## SrInSn (space group P63mc), temperature: 300
self-consistent phonons (a learned potential corrected by r2SCAN, on DFT's structure as the potential relaxed it when warm) results
SCPH phonon entropy Sph(300 K) from an ML potential with an r²SCAN correction: 141.9 J/(mol K)
onset temperature of phonon stability (SCPH, ML potential corrected to r²SCAN): 0.0 K
σ^A (300 K, SCPH, r2SCAN-corrected MLIP, no zero-point motion): 0.54

## ThSiO4 (space group I41/amd)
PET-MAD, quasi-harmonic to first order, at constant pressure (on a structure that the potential relaxed and DFT didn't) results
constant-pressure heat capacity at 300 K from a machine-learning potential: 106.8 J/(mol K)

## LaTbO3 (space group P3m1, trigonal)
a learned potential, quasi-harmonic to first order, at constant pressure, on a structure that the potential relaxed and DFT didn't results
constant-pressure heat capacity at 300 K from a machine-learning potential: 107.5 J/(mol K)

## wurtzite BN, at p = 4 GPa
DFT-PBEsol results
third-law entropy at 298.15 K: 6.680 J/(mol K)
observed: BN (phase not stated) at ambient pressure: standard entropy 3.54 cal/(mol K) (298 K)

## K6NaAuSe3 (space group P63mc), element: K
r2SCAN+rVV10, harmonic, at constant volume results
harmonic phonon specific heat Cph at 298 K using the r2SCAN functional: 267 J/(mol K)

## monazite TbPO4
r2SCAN, quasi-harmonic to first order, at constant pressure, with the electrons' part, if any results
constant-pressure heat capacity Cp at 300 K computed with the r2SCAN functional: 100.8 J/(mol K)
observed: TbPO4 (I41/amd): heat capacity 105.3 J/(mol K) (298.15 K, fit to adiabatic calorimetry)

## Ta3TiC4 (space group P4/mmm, tetragonal)
DFT-PBEsol results
third-law entropy at 298.15 K: 148.08 J/(mol K)

## layered LiRhO2
DFT-PBEsol results
mean linear thermal expansivity at 300 K: 15.51 ppm/K
Grüneisen γ(300 K): 1.702
heat capacity at constant pressure (300 K): 79.20 J/(mol K)
third-law entropy at 298.15 K: 68.40 J/(mol K)

## LiRhAl2 (space group Fm-3m, cubic)
PET-OMAD-S (machine-learned potential) results
lowest q = 0 optical phonon frequency ν_opt (minus sign if imaginary): 209.9 cm^-1
mean linear thermal expansivity at 300 K: 12.36 ppm/K
Grüneisen γ(300 K): 1.613
heat capacity at constant pressure (300 K): 87.36 J/(mol K)
third-law entropy at 298.15 K: 94.44 J/(mol K)

## NaCd2SbTe (space group P63mc, hexagonal), temperature: 600
PET-MAD, anharmonic (SCPH), on a structure that the potential relaxed and DFT didn't results
vibrational entropy at 600 K from SCPH with a machine-learning potential: 327.5 J/(mol K)

## cubic SrF2 (space group Fm-3m)
PET-OMAD-S (machine-learned potential) results
lowest q = 0 optical phonon frequency ν_opt (minus sign if imaginary): 212.5 cm^-1
mean linear thermal expansivity at 300 K: 18.93 ppm/K
Grüneisen γ(300 K): 1.763
heat capacity at constant pressure (300 K): 70.20 J/(mol K)
third-law entropy at 298.15 K: 82.92 J/(mol K)
observed: linear thermal expansion coefficient 17.6 10⁻⁶/K, Grüneisen parameter 1.62 (fluorite, thermal expansion data), heat capacity 69.9 J/(mol K) (295 K), standard entropy 82.1 J/(mol K) (298 K)

## Al2PAs (space group R3m, rhombohedral)
DFT-PBEsol results
lowest q = 0 optical phonon frequency ν_opt (minus sign if imaginary): 85.34 cm^-1
mean linear thermal expansivity at 300 K: 3.709 ppm/K
Grüneisen γ(300 K): 0.537
heat capacity at constant pressure (300 K): 85.76 J/(mol K)
third-law entropy at 298.15 K: 96.60 J/(mol K)

## HoVO3 (space group Pnma, orthorhombic), element: O
r2SCAN, harmonic, at constant volume results
harmonic phonon specific heat Cph at 298 K using the r2SCAN functional: 96.5 J/(mol K)

## Li4BaSb2 (space group R-3m, rhombohedral)
PBEsol, harmonic results
highest phonon frequency calculated with PBEsol: 392 cm^-1
PBEsol minimum phonon frequency ω_min (negative if imaginary, otherwise set to 0): 0 cm^-1
lowest zone-centre optic phonon frequency in PBEsol (negative values denote imaginary modes): 61 cm^-1
PBEsol harmonic phonon heat capacity CV at 298 K: 158.2 J/(mol K)
Ba-projected mean phonon frequency from PBEsol: 76 cm^-1
PBEsol rms displacement of Ba along one axis at 298 K: 0.112 Å

## MoP (space group P-6m2, hexagonal)
PET-OMAD-S (machine-learned potential) results
third-law entropy at 298.15 K: 42.00 J/(mol K)

## Zr2CN (space group R-3m, rhombohedral)
PBEsol, harmonic results
top-to-bottom frequency ratio of the lowest-lying gap in the PBEsol phonon spectrum (1 when there is no gap): 1.43
phonon zero-point energy (ZPE) with the PBEsol functional: 67.6 meV/atom
phonon entropy at 298 K calculated with the PBEsol functional: 69.2 J/(mol K)
PBEsol harmonic phonon heat capacity CV at 298 K: 76.0 J/(mol K)

## Al3InP4 (space group P-43m, cubic)
DFT-PBEsol results
mean linear thermal expansivity at 300 K: 3.289 ppm/K
Grüneisen γ(300 K): 0.494
heat capacity at constant pressure (300 K): 169.60 J/(mol K)
third-law entropy at 298.15 K: 191.44 J/(mol K)

## half-Heusler TiNiSb
PET-OMAD-S (machine-learned potential) results
lowest q = 0 optical phonon frequency ν_opt (minus sign if imaginary): 210.1 cm^-1
mean linear thermal expansivity at 300 K: 12.37 ppm/K
Grüneisen γ(300 K): 2.033
heat capacity at constant pressure (300 K): 72.03 J/(mol K)
third-law entropy at 298.15 K: 98.52 J/(mol K)

## rock-salt RbBr (space group Fm-3m, cubic)
DFT-PBE results
mean linear thermal expansivity at 300 K: 44.06 ppm/K
Grüneisen γ(300 K): 1.654
heat capacity at constant pressure (300 K): 52.72 J/(mol K)
third-law entropy at 298.15 K: 111.52 J/(mol K)
observed: linear thermal expansion coefficient 36.98 10⁻⁶/K (rock-salt, single crystal, 270 K, interferometry), Grüneisen parameter 1.47 (300 K), heat capacity 51.2 J/(mol K) (283 K), standard entropy 108.3 J/(mol K) (298.2 K, heat capacity integration)

## Mg4Zr5Ni6 (space group Amm2, orthorhombic)
PBEsol, quasi-harmonic to first order, at constant pressure results
constant-pressure heat capacity at 300 K calculated with PBEsol: 366 J/(mol K)

## wurtzite BP (space group P63mc)
PBEsol, quasi-harmonic to first order, at constant pressure results
constant-pressure heat capacity at 300 K calculated with PBEsol: 29.6 J/(mol K)
observed: BP (zincblende, F-43m): heat capacity 30.25 J/(mol K) (298.15 K)

## Na2Li3AuS3 (space group C2/m), element: Au
r2SCAN, harmonic results
r2SCAN ratio of the top to the bottom of the first phonon gap (1 if gapless): 1
zero-point energy (ZPE) calculated with r2SCAN: 41.0 meV/atom
vibrational contribution to the entropy at 298 K using the r²SCAN functional: 254.7 J/(mol K)
Au phonon band center from r2SCAN: 76 cm^-1
average force constant of the Au atoms from the r2SCAN meta-GGA: 118 N/m
RMS displacement of Au along one axis at 0 K (r2SCAN): 0.0388 Å

## cubic ScN
PET-OMAD-S (machine-learned potential) results
mean linear thermal expansivity at 300 K: 7.910 ppm/K
Grüneisen γ(300 K): 1.652
heat capacity at constant pressure (300 K): 37.80 J/(mol K)
third-law entropy at 298.15 K: 29.46 J/(mol K)
observed: linear thermal expansion coefficient 8.4 10⁻⁶/K (face-centred cubic, 293 to 1343 K), heat capacity 37 J/(mol K), standard entropy 29.7 J/(mol K) (cubic, 298 K)

## CaMg3O4 (space group Pm-3m, cubic)
DFT-PBE results
mean linear thermal expansivity at 300 K: 15.10 ppm/K
Grüneisen γ(300 K): 1.973
heat capacity at constant pressure (300 K): 165.84 J/(mol K)
third-law entropy at 298.15 K: 147.36 J/(mol K)

## TiSiC2 (space group P-4m2)
PET-OMAD-S (machine-learned potential) results
lowest q = 0 optical phonon frequency ν_opt (minus sign if imaginary): 133.2 cm^-1
mean linear thermal expansivity at 300 K: 2.066 ppm/K
Grüneisen γ(300 K): 0.494
heat capacity at constant pressure (300 K): 64.92 J/(mol K)
third-law entropy at 298.15 K: 51.68 J/(mol K)

## Y2Cd14Zn3 (space group R-3m, rhombohedral)
a learned potential, quasi-harmonic to first order, at constant pressure, on a structure that the potential relaxed and DFT didn't results
constant-pressure heat capacity at 300 K from a machine-learning potential: 483 J/(mol K)

## rock-salt CaSe
PET-OMAD-S (machine-learned potential) results
mean linear thermal expansivity at 300 K: 15.14 ppm/K
Grüneisen γ(300 K): 1.405
heat capacity at constant pressure (300 K): 48.54 J/(mol K)
third-law entropy at 298.15 K: 70.62 J/(mol K)
observed: heat capacity 48.1 J/(mol K) (B1, 298.15 K), standard entropy 67 J/(mol K) (single crystal, 298 K)

## DyBO3 (space group R-3c, rhombohedral)
PBEsol, quasi-harmonic to first order, at constant pressure results
constant-pressure heat capacity at 300 K calculated with PBEsol: 83.5 J/(mol K)

## LiH3SO5 (space group P1, triclinic)
a learned potential, harmonic, at constant volume, on a structure that the potential relaxed and DFT didn't results
lattice specific heat Cv at 298 K (harmonic phonons, ML potential): 126 J/(mol K)

## rock-salt HfN, at p = 3 GPa
DFT-PBEsol results
mean linear thermal expansivity at 300 K: 5.746 ppm/K
Grüneisen γ(300 K): 1.812
heat capacity at constant pressure (300 K): 39.74 J/(mol K)
third-law entropy at 298.15 K: 43.50 J/(mol K)
observed: HfN (Fm-3m) at ambient pressure: heat capacity 40.4 J/(mol K), standard entropy 45 J/(mol K) (298 K); HfN (cubic B1, Fm-3m) at ambient pressure: linear thermal expansion coefficient 6.9 10⁻⁶/K (273 to 1273 K)

## fluorite-type ScH2
PET-OMAD-S (machine-learned potential) results
lowest q = 0 optical phonon frequency ν_opt (minus sign if imaginary): 1046 cm^-1
mean linear thermal expansivity at 300 K: 7.183 ppm/K
Grüneisen γ(300 K): 1.088
heat capacity at constant pressure (300 K): 30.27 J/(mol K)
third-law entropy at 298.15 K: 28.023 J/(mol K)

## La3Ga (space group Pm-3m, cubic), at: R
PBEsol, harmonic, at constant volume results
PBEsol harmonic phonon heat capacity CV at 298 K: 98.8 J/(mol K)